PET-OMAD-S+D3(BJ) (machine-learned potential) run on GaAl5Sb5As (P1) finished: V/N = 27.0 Å³ per atom
DFT (r2SCAN) run on Ca2LaS3 (Immm) finished: V/N = 23.9 Å³ per atom
DFT (r2SCAN) run on TcLa2N3 (Immm), spin-unpolarized finished: V/N = 15.5 Å³ per atom
DFT (r2SCAN) run on Bi2O3 (P1) finished: V/N = 17.4 Å³ per atom [observed: Bi2O3 (P-421c): volume 16.91 Å³/atom (diffraction)]
hybrid DFT (HSE06) run on Co10Ge3O16 (R-3m) finished: V/N = 10.2 Å³ per atom [observed: volume 10.18 Å³/atom (295 K, diffraction)]
r2SCAN+rVV10 run on PdBaF4 (P4/mbm) finished: V/N = 17.0 Å³ per atom
hybrid DFT (HSE06) run on ZnMg5S2Te4 (P3m1) finished: V/N = 29.1 Å³ per atom
DFT (r2SCAN) run on V5Si4 (P4_12_12) finished: V/N = 13.2 Å³ per atom
DFT (r2SCAN) run on Zn4Eu2Si3Ge (Amm2) finished: V/N = 18.5 Å³ per atom
DFT (r2SCAN) run on Sn5Sr6N2 (Pmmn) finished: V/N = 29.8 Å³ per atom
HSE12 run on In2Al2N3As (Cmm2) finished: V/N = 15.2 Å³ per atom
r2SCAN+U+rVV10 run on CeNiBr6 (P-31m) finished: V/N = 31.4 Å³ per atom
r2SCAN+D3(BJ)+SOC run on AlBrI2 (P-1) finished: V/N = 39.5 Å³ per atom
DFT (r2SCAN) run on Sc7Cl12 (R3) finished: V/N = 23.0 Å³ per atom
PET-OMAD-S (machine-learned potential) run on ordered Ge0.5Si0.5C (P-4m2), biaxial ε_∥ = -1.2%, (001) plane finished: V/N = 10.9 Å³ per atom
PET-OMAD-S (machine-learned potential) run on Ti3C2N (I4/mmm) finished: V/N = 9.7 Å³ per atom
DFT (LDA) run on PbAg4 (R-3m) finished: V/N = 18.7 Å³ per atom
r2SCAN+rVV10 run on C5H9CuNO5 (P-1) finished: V/N = 9.1 Å³ per atom [observed: volume 9.83 Å³/atom (193 K, diffraction)]
r2SCAN+rVV10 run on ordered SiSe0.5S1.5 (Cm) finished: V/N = 25.4 Å³ per atom
r2SCAN+rVV10 run on Cd5OS4 (I-4) finished: V/N = 22.9 Å³ per atom
r2SCAN+rVV10 run on YPSe3S (P-1) finished: V/N = 25.8 Å³ per atom
r2SCAN+rVV10 run on SnCs2Br2F4 (I4/mmm) finished: V/N = 24.6 Å³ per atom
DFT (r2SCAN) run on Pd5CoSi2 (P-4) finished: V/N = 14.0 Å³ per atom
r2SCAN+rVV10 run on UCuKSe3 (Cmcm) finished: V/N = 26.0 Å³ per atom
r2SCAN+rVV10 run on La6As3Te2Se (C2/m) finished: V/N = 30.6 Å³ per atom
r2SCAN+U run on FeCuO2 (I-4m2) finished: V/N = 14.2 Å³ per atom [observed: FeCuO2 (R-3m): volume 11.41 Å³/atom (diffraction)]
DFT (r2SCAN) run on Ni2Zn3Sn2 (P63/mmc) finished: V/N = 16.0 Å³ per atom
vdW-DF2 run on Ca2PtAu (Amm2), +1.2% uniaxial strain along [100] finished: V/N = 26.0 Å³ per atom
DFT (r2SCAN) run on PbS3 (P21/m) finished: V/N = 27.3 Å³ per atom
DFT (r2SCAN) run on B5N3As2 (Cm), +2% biaxial strain in the (001) plane finished: V/N = 9.0 Å³ per atom
CHGNet 0.3.0 (machine-learned potential) run on delta-Al3Pd2 finished: V/N = 16.3 Å³ per atom
DFT-PBEsol run on Na2Au2Zn (I4/mmm) finished: V/N = 24.2 Å³ per atom